First-principles data

LiBiMnF<sub>6</sub> (space group P-31c) was studied in r2SCAN+U, where its Mn-site μ<sub>spin</sub> magnitude (incl. SOC) equals 4.25 μB.
C<sub>11</sub>H<sub>11</sub>N<sub>3</sub>O<sub>6</sub>S (space group Cc) was studied in r2SCAN+rVV10, where its main component V<sub>zz</sub> of the EFG tensor at S equals -1.94 ×10²¹ V/m², its sulfur electric field gradient (EFG) asymmetry parameter equals 0.57, its magnitude of e²qQ/h at the S site equals 3.25 MHz and its highest zero-field quadrupole resonance frequency of the S nuclei equals 1.71 MHz.
Within r2SCAN, Pt<sub>6</sub>In<sub>5</sub>B<sub>2</sub> (space group P-62m) is found to have a Pt–B nearest-neighbor distance of 2.19 Å and a Pt–In nearest-neighbor distance of 2.72 Å.
Within a Pourbaix diagram (r2SCAN, with tabulated energies of ions and oxides), Ag<sub>16</sub>HgCd<sub>7</sub>Si<sub>8</sub>S<sub>32</sub> (space group Cm) (pH: 7) is found to have an energy above the Pourbaix hull at pH = 7 and E = 1.23 V of 4.20 eV atom⁻¹, a fraction of non-O, non-H atoms dissolved or released as gas at pH 7 and 1.23 V of 100 % and a volume of oxygen-bearing solid decomposition products relative to the original volume at 1.23 V and pH 7 of 0.0.